DFT results

[rVV10] MnNi (P4/mmm, No. 123): spin moment of Mn = 2.94 μB, spin moment of Ni = 0.00 μB; vs experiment: MnNi (CuAu type, P4/mmm): ordered moment = 3.8 μB (for Mn, 0 K)
[SCAN] Mn3O4 (I41/amd): spin moment of Mn = 3.91 μB; vs experiment: ordered moment = 4.34 μB (hausmannite, for Mn, 4.7 K, tetrahedral A site)
[r2SCANh] iseite (Mn2Mo3O8): spin moment of Mn = 4.16 μB, spin moment of Mo = 0.00 μB; vs experiment: ordered moment = 4.3 μB (for Mn, 4.2 K, neutron powder diffraction)